DFT results

1. tetragonal Ag2CdSiS4 (I-42m): DFT-HSE06 calculated energy gap 2.1 eV [experiment: Ag2CdSiS4 (Pmn21): band gap = 2.56 eV (powder, diffuse reflectance)]